Computed values

r2SCAN+rVV10 run on Na3InBr6 (P-31c, trigonal) finished: volume = 29.3 Å^3/atom
HSE run on chalcopyrite CuAlS2 (I-42d), +3% biaxial strain in the (110) plane finished: volume = 19.4 Å^3/atom; vs experiment: unstrained CuAlS2 (I-42d): volume 18.38 Å³/atom (diffraction)
r²SCAN run on RbK2VO4 (I-42m, tetragonal) finished: volume = 19.1 Å^3/atom
r²SCAN run on PuPd2Au4 (I4/mmm, tetragonal) finished: volume = 18.8 Å^3/atom